Calculated properties

At the r2SCAN+rVV10 level, LaWO5 (P-1) shows a formation energy of -2.8 eV/atom.
According to DFT (r2SCAN), RuPdZnGa (Pmmm) has a formation energy of -0.4 eV/atom.
According to DFT (r2SCAN), Hf3ZrO8 (P1) has a formation energy of -3.8 eV/atom.
According to DFT (r2SCAN), ScPd4In (C2/m) has a formation energy of -0.7 eV/atom.
According to BEEF-vdW, B2 ScAg (Pm-3m) has a formation energy of -0.2 eV/atom. In the lab, it shows a formation enthalpy of -52.5 kJ/mol.
According to r2SCAN+SOC, BaPdAlGa (R3m) has a formation energy of -0.6 eV/atom.
At the DFT (PBEsol) level, Ta12IrRh3 (Fm-3) shows a formation energy of -0.4 eV/atom.
At the MS1 level, ScV3O4Cl4 (Fmm2) (remark: doubtful: it includes the strain energy of another functional's geometry) shows a formation energy of -2.4 eV/atom.
At the DFT (r2SCAN) level, CaFe2Al (Pmma) shows a formation energy of 0.0 eV/atom.
At the r2SCAN+U level, GdNiO2 (C2/m) shows a formation energy of -2.4 eV/atom.
According to hybrid DFT (HSE06), TaCu (Pmmn) (remark: doubtful: it includes the strain energy of another functional's geometry) has a formation energy of 0.1 eV/atom.
At the PET-MAD-S 1.6+D3(BJ) (machine-learned potential) level, Na2TeF6 (P-31c) shows a formation energy of -2.6 eV/atom.